Mg2RhAg (space group P4/mmm) / r2SCAN with the coupling to phonons / Sommerfeld constant from r2SCAN with any spin-orbit coupling correction included 3.33 mJ/(mol K²)
Zn2SiO4-III (space group Pnma) / DFT-r2SCAN / formation energy -2.25 eV per atom; vs experimental value: Zn2SiO4 (willemite, R-3): formation enthalpy = -1636.5 kJ/mol (298 K)
Li2U3O20P4 (space group P-1) / DFT-r2SCAN / avg. Bader vol. (Li) 3.5 Å^3 / avg. Bader vol. (U) 14.9 Å^3 / avg. Bader vol. (P) 2.8 Å^3 / avg. Bader vol. (O) 16.6 Å^3
TaCsI6 (space group C2/m) / DFT-r2SCAN / calculated min. direct gap 1.294 eV
HfTaW2Mo4 (space group P4/mmm) / DFT-PBEsol / elastic constant C33 437.0 GPa / elastic constant C44 93.00 GPa / VRH Poisson's ratio 0.314 / longitudinal acoustic velocity (polycrystalline average) 5.285 km s⁻¹ / shear sound speed (polycrystalline) 2.751 km s⁻¹ / Debye temperature Θ_D from the average sound velocity 362.8 K
Al5Cu3NiCo (space group P4mm) / MACE-MPA-0 (machine-learned potential) / atomic volume 12.5 Å³/atom
Sn3RaBr8 (space group R-3m) / r2SCAN+rVV10 shifted to the HSE06 gap / ordinary refractive index at 589 nm 2.34 / refractive index along the c axis at 589 nm 2.19
a-GeO1.45N0.36 deposited on GaN / dielectric-dependent PBE0 (remark: a learned potential made the glass) / calculated gate dielectric bandgap 4.926 eV
Ir(001) on Ti-ended Ti2SnC(0001) (211 MAX structure) / r2SCAN+rVV10 (remark: this method failed its lab check) / work of separation 6.95 J/m² / work of adhesion W_ad (at most 2γ_metal) 6.95 J/m² / Young's contact angle 17 °
1T'-MoTe2 / r2SCAN+rVV10 (remark: without LO-TO splitting) / highest Γ-point phonon frequency 280 cm-1; vs experimental value: MoTe2 (1T' monoclinic, P21/m): highest zone-centre phonon = 270 cm⁻¹ (monolayer, film, 300 K, Raman spectroscopy)
amorphous Ge29Si24Sb16Te31 / r2SCAN+rVV10 (remark: a learned potential made the glass; this method failed its lab check; its conductivities tend to be low) / thermal conductivity at 100 K from Allen-Feldman theory 0.149 W/(m·K) / thermal conductivity at 150 K from Allen-Feldman theory 0.158 W/(m·K) / thermal conductivity at 200 K from Allen-Feldman theory 0.162 W/(m·K) / thermal conductivity at 250 K from Allen-Feldman theory 0.164 W/(m·K) / thermal conductivity at 400 K from Allen-Feldman theory 0.166 W/(m·K) / thermal conductivity at 500 K from Allen-Feldman theory 0.167 W/(m·K)
Ti6Pd5Au (space group Cmmm) / DFT-r2SCAN / atomic volume 15.7 Å³/atom